The first ionisation energy of the gold atom is 890 kJ/mol.

For mercury, the first ionisation energy is 1007 kJ/mol.